Formula; Symmetry; Method; Volume [Å³ per atom]; expt.
Ca5P8; P-1, triclinic; r2SCAN+rVV10; 22.2; -
InGaS3; R3c; PET-OMat-S (machine-learned potential); 20.8; -
fluorite-type PtAl2; Fm-3m; MEAM (force field); 17.6; volume = 17.20 Å³/atom (diffraction)
NbB; Pnma, orthorhombic; r2SCAN; 11.4; NbB (Cmcm): volume = 11.39 Å³/atom (diffraction)
Ag; Im-3m, cubic; PBE; 18.2; Ag (Fm-3m): volume = 17.05 Å³/atom (293 K, diffraction)
AcGaO3; R-3c, rhombohedral; r2SCAN; 12.3; -
Ba2IrTaSe6; P-3m1; r2SCAN+rVV10; 25.9; -
PdAsH; Imma; r2SCAN; 13.1; -